First-principles data

TiAu₂Al (space group Fm3̄m) / DFT (PBEsol) / frequency of the lowest Γ-point optical mode (negative values denote imaginary frequencies): 82.22 cm⁻¹ / isotropically averaged linear thermal expansion coefficient (TEC) at 300 K: 13.60 ppm/°C / Grüneisen parameter at 300 K: 2.592 / C_p(300 K): 99.60 J/(mol K) / entropy at 298.15 K: 174.36 J/(mol K)
half-Heusler NbRuSb / PET-OMAD-S (machine-learned potential) / isotropically averaged linear thermal expansion coefficient (TEC) at 300 K: 6.797 ppm/°C / Grüneisen parameter at 300 K: 1.671 / C_p(300 K): 71.04 J/(mol K) / entropy at 298.15 K: 95.13 J/(mol K)
Hf₂TaGe₂ (space group P4/mbm), element: Ge / PBEsol, harmonic / ratio of upper to lower edge frequency of the lowest phonon band gap (PBEsol, 1 if no gap): 1.25 / ZPE (PBEsol): 30.3 meV atom⁻¹ / harmonic lattice entropy at 298 K from PBEsol phonons: 168.5 J/(mol K) / phonon band centre of the Ge sublattice (DFT-PBEsol): 212 cm⁻¹ / mean force constant of Ge (PBEsol): 204 N/m / one-dimensional root mean square displacement of germanium atoms at 0 K (PBEsol): 0.0349 Å
Ti₂CN (space group P4/mmm) / DFT (PBEsol) / frequency of the lowest Γ-point optical mode (negative values denote imaginary frequencies): 298.3 cm⁻¹ / isotropically averaged linear thermal expansion coefficient (TEC) at 300 K: 6.216 ppm/°C / linear thermal expansivity normal to the c-axis at 300 K: 6.236 ppm/°C / α_c at 300 K: 6.175 ppm/°C / Grüneisen parameter at 300 K: 1.732 / C_p(300 K): 71.36 J/(mol K) [lab value: TiC0.5N0.5 (alloy, Fm-3m): linear thermal expansion coefficient 8.8 10⁻⁶/K (298 to 1273 K, high-temperature powder XRD)]